Calculated properties

Calculations on BaBe2As2 (space group I4/mmm, #139) (on the lattice of BaBe2P2) with DFT-PBEsol yield a DOS near EF (about ±0.2 eV) of 0.066 states/eV per atom.

Calculations on MgLa3Y2 (space group P4/mmm, #123) with mBEEF yield a DOS near EF (about ±0.2 eV) of 1.424 states/eV per atom.

Calculations on Zn5Ag (space group P4/mmm, #123) with vdW-DF3-opt1 yield a DOS near EF (about ±0.2 eV) of 0.312 states/eV per atom.

With HSE06+D3(BJ), we obtain for TiNbS (space group P4/nmm, #129) a DOS near EF (about ±0.2 eV) of 0.349 states/eV per atom.

With HISS, we obtain for L12 Fe3Ga (space group Pm-3m, #221) (-0.75% uniaxial strain along [111]) (remark: doubtful: the cells may be in different spin or electronic states, so their differences needn't come from the stated change) a DOS near EF (about ±0.2 eV) of 0.361 states/eV per atom, a spin polarisation in the vicinity of the Fermi level of -37.62 % and a largest atomic spin magnetic moment of 2.882 μ_B. Experimentally, unstrained Fe3Ga (Fm-3m) has an ordered moment of 1.7 μB (for Fe).

With r2SCAN+SOC, we obtain for Fe6GaCd (space group P4/mmm, #123) (on the lattice of Fe6GaIn) a DOS near EF (about ±0.2 eV) of 0.645 states/eV per atom, a largest atomic spin magnetic moment of 2.770 μ_B and a highest atom-resolved orbital moment mL in absolute value of 0.053 μ_B.

Calculations on Hf2Al2C3 (space group C2/m, #12) (on the lattice of Hf2V2C3) with DFT-PBEsol yield a DOS near EF (about ±0.2 eV) of 0.271 states/eV per atom.

With HSEsol, we obtain for Hf2NbCN2(1 0 0) (space group I4mm, #107) (9.5 Å film) a DOS near EF (about ±0.2 eV) of 0.337 states/eV per atom.

Calculations on ordered Hf0.5Ti1.5Zn (space group P4mm, #99) with OFR2 yield a DOS near EF (about ±0.2 eV) of 0.897 states/eV per atom.

With optB88-vdW, we obtain for Mg3Y2Mn (space group P4/mmm, #123) a DOS near EF (about ±0.2 eV) of 0.973 states/eV per atom, a spin polarisation in the vicinity of the Fermi level of -8.10 % and a largest atomic spin magnetic moment of 3.527 μ_B.

With hybrid DFT (HSE06), we obtain for NbW3CN3 (space group P3m1, #156) a DOS near EF (about ±0.2 eV) of 0.311 states/eV per atom.

With DFT (r2SCAN), we obtain for RePd5Pb (space group P4/mmm, #123) (remark: doubtful: the cells may be in different spin or electronic states, so their differences needn't come from the stated change) a DOS near EF (about ±0.2 eV) of 0.927 states/eV per atom.

With DFT (r2SCAN), we obtain for Cr3Ni (space group Pm-3n, #223) (-0.5% biaxial strain in the (001) plane) a DOS near EF (about ±0.2 eV) of 1.382 states/eV per atom, a strain energy per atom of 0.936 meV atom⁻¹ and a direction-averaged in-plane stress σip (positive for tension) of -2.809 GPa.

With DFT (LDA), we obtain for Ru2IrCo3Ni2 (space group Pmmm, #47) (+1.5% biaxial strain in the (001) plane, other dimensions held) a DOS near EF (about ±0.2 eV) of 1.382 states/eV per atom, a spin polarisation in the vicinity of the Fermi level of -12.26 % and a largest atomic spin magnetic moment of 1.444 μ_B.

With hybrid DFT (HSE06), we obtain for Nb2Co (space group I4/mcm, #140) a DOS near EF (about ±0.2 eV) of 0.571 states/eV per atom.

Calculations on CrWN2 (space group R3m, #160) with DFT-PBEsol (remark: not the ground state) yield a DOS near EF (about ±0.2 eV) of 0.745 states/eV per atom, a mean carrier speed at the Fermi energy of 2.523 10⁵ m/s, a spin polarisation in the vicinity of the Fermi level of 37.40 % and a largest atomic spin magnetic moment of 1.232 μ_B.

Calculations on Ni3Co3Ga2 (space group Pmmm) (+3.6% biaxial strain in the (001) plane, other dimensions held) with DFT-PBEsol yield a DOS near EF (about ±0.2 eV) of 1.160 states/eV per atom, a spin polarisation in the vicinity of the Fermi level of -79.22 %, a largest atomic spin magnetic moment of 1.528 μ_B, a strain energy per atom of 34.71 meV atom⁻¹ and a direction-averaged in-plane stress σip (positive for tension) of 12.79 GPa.

With hybrid DFT (HSE06), we obtain for TiTaCuC (space group R3m, #160) (on the lattice of TiTaAuC) a DOS near EF (about ±0.2 eV) of 0.280 states/eV per atom and a mean carrier speed at the Fermi energy of 3.822 10⁵ m/s.

Calculations on CrNi6Sn (space group P4/mmm) (+1% uniaxial strain along [001]) with DFT (r2SCAN) yield a DOS near EF (about ±0.2 eV) of 0.991 states/eV per atom, a spin polarisation in the vicinity of the Fermi level of 49.62 %, a largest atomic spin magnetic moment of 2.619 μ_B, a strain energy per atom of 0.552 meV atom⁻¹ and an applied uniaxial stress (σ > 0 for tension) of 1.398 GPa.

With rMS-RPBEl, we obtain for AgIn5(1 1 0) (space group P4/mmm, #123) (9.2 Å film) (remark: doubtful) a DOS near EF (about ±0.2 eV) of 0.418 states/eV per atom.

Calculations on Nb5V (space group C2/m, #12) with hybrid DFT (HSE06) yield a DOS near EF (about ±0.2 eV) of 1.111 states/eV per atom.

With DFT-PBEsol, we obtain for U2PN2(10-11) (space group P-3m1, #164) (11.6 Å film) (remark: doubtful: the average over energy may be far from the value at the Fermi level itself, and can even change the other way) a DOS near EF (about ±0.2 eV) of 1.708 states/eV per atom.

Calculations on ordered Zr0.5Ti0.5NbN (space group Pm, #6) with rSCAN yield a DOS near EF (about ±0.2 eV) of 0.361 states/eV per atom.

With DFT-PBEsol, we obtain for Pt5Pb (space group Cmmm, #65) (on the lattice of Pt5Ga) a DOS near EF (about ±0.2 eV) of 0.841 states/eV per atom.